Calculated properties

Compound & Space group & Case & measured & Theory & Remark & Result \\
\hline
SmAgUO5 & P21/c & - & - & r2SCAN & 4f levels left out & calculated Eg^dir 1.61 eV \\
LiCuS & R-3m & - & - & HSE06 & - & calculated Eg^dir 2.46 eV \\
LiInBr4 & P-42c & - & - & r2SCAN+rVV10 & - & calculated Eg^dir 3.35 eV \\
KCe2Ag3S6 & C2/m & - & - & r2SCAN+rVV10 & - & calculated Eg^dir 0.62 eV \\
RbLuO2 & R-3m & - & density 7.6 g/cm³ & HSE06 & - & calculated Eg^dir 5.11 eV; density 7.41 g/cm³; energy above the convex hull of competing phases -84 meV atom⁻¹ \\
zinc disulfide (ZnS2) & Pa-3 & - & - & revPBE & - & calculated Eg^dir 1.74 eV \\
ordered Ga0.2Al0.8P & Cm & - & - & HSE06 & - & calculated Eg^dir 2.63 eV; calculated electronic band gap Eg with SOC included 2.49 eV; density 2.69 g/cm³; energy above the convex hull of competing phases 7 meV atom⁻¹ \\
TlTiVCl6 & C2/c & - & - & HSE06 & - & calculated Eg^dir 2.25 eV; calculated electronic band gap Eg with SOC included 2.22 eV \\
GaAl2N3 & Cc & - & GaAl2N3 (alloy, P63mc): band gap 4.87 eV (film, optical transmittance and reflectance) & GW (G₀W₀@r2SCAN) & - & calculated Eg^dir 5.20 eV; quasiparticle renormalization factor Z at the VBM 0.79; spectral weight of the quasiparticle peak at the CBM 0.83; calculated electronic band gap Eg with SOC included 5.20 eV; calculated direct gap Eg,dir with spin-orbit coupling included 5.20 eV \\
Rb4OBr2 & I4/mmm & - & - & HSE06 & - & calculated Eg^dir 1.71 eV; calculated electronic band gap Eg with SOC included 1.71 eV \\
KI2 & C2/m & - & - & HSE06 & - & calculated Eg^dir 2.40 eV; calculated electronic band gap Eg with SOC included 2.23 eV; calculated direct gap Eg,dir with spin-orbit coupling included 2.23 eV \\
Fr2NiP2 & Cmcm & - & - & HSE06 & - & calculated Eg^dir 1.92 eV; calculated electronic band gap Eg with SOC included 1.51 eV; calculated direct gap Eg,dir with spin-orbit coupling included 1.89 eV \\
K2CeSb2S6 & C2/m & - & - & HSE06 & - & calculated Eg^dir 1.54 eV; calculated electronic band gap Eg with SOC included 1.35 eV; calculated direct gap Eg,dir with spin-orbit coupling included 1.39 eV \\
BaZnSnSe4 & Pnnm & - & - & r2SCAN & - & calculated Eg^dir 1.97 eV \\
Cs2TlI5 & I4mm & - & - & r2SCAN+rVV10 & - & calculated Eg^dir 0.95 eV; calculated electronic band gap Eg with SOC included 0.67 eV \\
CsKPtBi2 & Pmma & - & - & HSE06 & - & calculated Eg^dir 0.46 eV; calculated electronic band gap Eg with SOC included 0.57 eV; calculated direct gap Eg,dir with spin-orbit coupling included 0.59 eV \\
ordered Ge0.5Si0.5 & P-6m2 & - & Ge0.5Si0.5 (alloy, amorphous): optical gap 1.43 eV (film, hydrogenated a-Si,Ge:H, about 50 at.% Ge, magnetron sputtered, Tauc plot) & HSE06 & - & calculated Eg^dir 1.12 eV; calculated electronic band gap Eg with SOC included 0.84 eV \\
SrCoCl4 & I41/a & - & - & HSE06 & - & calculated Eg^dir 4.78 eV \\
Li2Cd2O3 & C2/m & - & - & HSE06 & - & calculated Eg^dir 1.82 eV \\
tribarium silicate (Ba3SiO5) & I4/mcm & - & - & GW (G₀W₀@r2SCAN) & - & calculated Eg^dir 5.75 eV; quasiparticle renormalization factor Z at the VBM 0.77; spectral weight of the quasiparticle peak at the CBM 0.85; calculated electronic band gap Eg with SOC included 5.70 eV; calculated direct gap Eg,dir with spin-orbit coupling included 5.73 eV \\
Ag2BeGeSe4 & I-4 & - & - & HSE06 & - & calculated Eg^dir 1.69 eV \\
ReAlSi & P4/nmm & - & - & r2SCAN+rVV10 & - & calculated Eg^dir 1.30 eV \\
ordered Ta0.5Nb0.5FeSb & Pm & - & - & HSE06 & - & calculated Eg^dir 1.56 eV; calculated electronic band gap Eg with SOC included 1.35 eV; calculated direct gap Eg,dir with spin-orbit coupling included 1.53 eV \\
Rb3Ti3O(PO4)3(P2O7) & Pca21 & on the r2SCAN structure & band gap 3.54 eV (orthorhombic, UV-Vis diffuse reflectance) & r2SCAN0 & - & calculated Eg^dir 5.45 eV \\
TaTeBr9 & P21/m & - & - & HSE06 & - & calculated Eg^dir 2.82 eV; calculated electronic band gap Eg with SOC included 2.67 eV; calculated direct gap Eg,dir with spin-orbit coupling included 2.71 eV \\
C8H15N5O8 & P-1 & - & - & HSE06 & - & calculated Eg^dir 4.81 eV; calculated electronic band gap Eg with SOC included 4.79 eV \\
LaEuZr2O7 & Imma & - & - & HSE06 & - & calculated Eg^dir 3.02 eV \\
SrGa2PaI8 & P2/m & - & - & r2SCAN+rVV10 & - & calculated Eg^dir 1.03 eV; calculated electronic band gap Eg with SOC included 0.81 eV \\
LiSi2BO6 & Ibam & - & - & r2SCAN & - & calculated Eg^dir 6.30 eV \\
olivine-type CaMnSiO4 & - & - & - & HSE06 & - & calculated Eg^dir 4.25 eV \\
ordered Cs0.25Rb0.75H & I4/mmm & - & - & HSE06 & - & calculated Eg^dir 3.41 eV; calculated electronic band gap Eg with SOC included 3.41 eV \\
Ba3Ho2P4S16 & Pbcn & - & - & r2SCAN0 & 4f levels left out & calculated Eg^dir 4.41 eV \\